At the r²SCAN+rVV10 level, the 237Np Mössbauer spectrum of Ra2NpS6 [P42/nmc] shows an isomer shift against NpAl2 (Np) of 3 mm/s. According to HSE06, NaCuTiTeSe2 [P21/m] has a calculated band gap of 0.0 eV. According to r²SCAN + SOC, free holes in Rb2P2S6 [#71] has a Seebeck coefficient at 600 K (doping 1e+18 per cm³) of 692 μV/K, a Seebeck coefficient at 600 K (doping 1e+19 per cm³) of 493 μV/K, a Seebeck coefficient at 600 K (doping 1e+20 per cm³) of 296 μV/K and a Seebeck coefficient at 600 K (doping 1e+21 per cm³) of 108 μV/K. According to r²SCAN, U2OsAl3 [P63/mmc] has an elastic constant (C11) of 184 GPa, an elastic constant (C12) of 63.0 GPa, an elastic constant (C13) of 71.8 GPa, an elastic constant (C33) of 230 GPa and an elastic constant (C44) of 85.9 GPa. At the SCAN+rVV10 level, CdAu2SiS3Te [#8] shows a calculated band gap of 0.3 eV. According to r²SCAN, AlBeNa3Si2O8 [#18] has a mean phonon frequency (Na) of 202 cm-1, a mean phonon frequency (Be) of 662 cm-1, a mean phonon frequency (Al) of 492 cm-1, a mean phonon frequency (Si) of 598 cm-1 and a mean phonon frequency (O) of 504 cm-1. According to BEEF-vdW, TaRh [P4/mmm] has a volume of 16 Å³ per atom. At the r²SCAN+rVV10 level, CdZnTe2 [Cm] shows a formation energy of -0.5 eV per atom. At the r²SCAN+rVV10 level, ordered TaTe1.5S0.5 [#2] shows an electrons per atom (filled shells, Ta 5d) of 4.0, a band centre from the Fermi level (filled shells, Ta 5d) of -2.69 eV, an electrons per atom (filled shells, Te 5s) of 1.8, a band centre from the Fermi level (filled shells, Te 5s) of -11.21 eV, an electrons per atom (filled shells, Te 5p) of 4.2 and a band centre from the Fermi level (filled shells, Te 5p) of -2.81 eV. At the r²SCAN level, Ba3Sr [Cmmm] shows a lattice constant a of 5.038 Å, a lattice constant b of 7.047 Å, a lattice constant c of 14.13 Å, a density of 3.306 g/cm³ and a mean distance to the nearest neighbour of 4.300 Å. According to r²SCAN, LiCa3SiS3 [I-43m] has a bulk modulus of 51 GPa. At the r²SCAN level, half-Heusler MgNiBi [F-43m] shows a shear modulus of 41 GPa and a Young's modulus of 104 GPa. According to r²SCAN+rVV10 with HSE06 band edges, bcc W (110) on top of BP (110) (remark: this method failed a lab check: a barrier's change between two metals on one substrate) has an electron barrier of 0.853 eV and a hole barrier of 1.10 eV. At the r²SCAN level, NiZrHf [#70] shows a mean Bader basin volume (Hf) of 18.3 Å³, a mean Bader basin volume (Zr) of 17.7 Å³ and a mean Bader basin volume (Ni) of 17.9 Å³. At the r²SCAN level, Ga2AgPtCa [#129] shows a nearest neighbours (Pt–Ga) of 2.45 Å, a nearest neighbours (Ag–Ga) of 2.65 Å and a nearest neighbours (Ca–Pt) of 3.24 Å. According to r²SCAN, Fe5B2Si [#140] (at 9 GPa) has a net magnetic moment of 1.3 μB per atom. In the lab, Fe5B2Si (tetragonal Cr5B3-type, I4/mcm) at ambient pressure shows a saturation moment per atom of 1.169 μB (powder, 10 K, M(H) magnetisation).